Calculated properties

Task: estimate the DFT-PBE result for CoPd3Ni2 in Fd-3m.
Answer: volume 13 Å³/atom

Task: estimate the r²SCAN+rVV10 result for AlBeLuC2 in P3m1.
Answer: volume 11 Å³/atom

Q: What does DD-r²SCANH give for BeNa2SiO4 in Pc?
A: The bandgap difference (lowest direct − fundamental, DD-r2SCANH) is 0.08 eV.

Q: What does DFT (r2SCAN) give for Co2PdPt2 in P41212?
A: The largest local moment is 2.22 Bohr magnetons, the net magnetization is 0.91 T, the Fermi-level spin polarization magnitude is 69 % and the energy by which FM order is favored over the best competing order is 136 meV per magnetic atom.

Task: estimate the DFT (r2SCAN) result for VCu2KSe4 in Ama2.
Answer: electron band mass 4.05 m_e

Q: What does DFT (r2SCAN) give for GaAu3 in Pm-3m?
A: The ΔH_f is 0.0 eV atom⁻¹.

Q: What does DFT (r2SCAN) give for OsCr2KO6 in C222_1 (remark: the magnetic order is undecided)?
A: The net magnetic moment μ is 0.3 μB/atom.

Q: What does DFT-PBEsol give for Nb8Ti5 in I4/m?
A: The theoretical density is 7.32 g cm⁻³ and the density of states at the Fermi level is 1.71 per eV per atom.

Measurements on unstrained CdF2 (Fm-3m) find a thermal conductivity of 4.4 W/(m K) (300 K, steady-state longitudinal heat flow) and a thermal conductivity of 4.3 W/(m K) (300 K).
Task: estimate the DFT-PBEsol result for cubic cadmium fluoride (-1.6% equibiaxial strain in (001)).
Answer: frequency of the lowest Γ-point optical mode (negative values denote imaginary frequencies) 227.9 cm⁻¹, direction-averaged lattice contribution to the thermal conductivity at room temperature 4.822 W/m·K, κ_L perpendicular to c at room temperature 4.830 W/m·K, lattice thermal conductivity parallel to c (300 K) 4.806 W/m·K and Tr(κ_L)/3 at room temperature with zero isotopic mass variance 4.838 W/m·K

Q: What does r²SCAN+rVV10 give for Sr3GeO in Pnma?
A: The relative coherence contribution to the lattice thermal conductivity at room temperature (dispersion-corrected r2SCAN) is 16 %, the r2SCAN+vdW average phonon linewidth-to-frequency ratio at room temperature is 2.7 %, the phonon MFP at 50% of cumulative κ_L at room temperature from the Boltzmann transport equation with r2SCAN is 6.1 nm, the direction-averaged phonon thermal conductivity of the isotopically pure crystal at room temperature from the Boltzmann transport equation with r2SCAN is 1.99 W/m·K, the four-phonon scattering fraction for heat-carrying modes at room temperature from the Boltzmann transport equation with r2SCAN is 13 % and the lattice contribution to the thermal conductivity at room temperature, maximized over direction (Boltzmann equation, r2SCAN functional) is 2.06 W/m·K.

Experimentally, ZnSe (F-43m) has a thermal conductivity of 0.19 W/(cm K), or 19 W/(m K) (300 K, lattice part).
Task: estimate the DFT-PBEsol result for zinc-blende ZnSe.
Answer: direction-averaged lattice contribution to the thermal conductivity at room temperature 19.15 W/m·K and Tr(κ_L)/3 at room temperature with zero isotopic mass variance 20.15 W/m·K

Task: estimate the SevenNet-0 (machine-learned potential) result for Ti2AlC MAX phase in P63/mmc.
Answer: volume 14 Å³/atom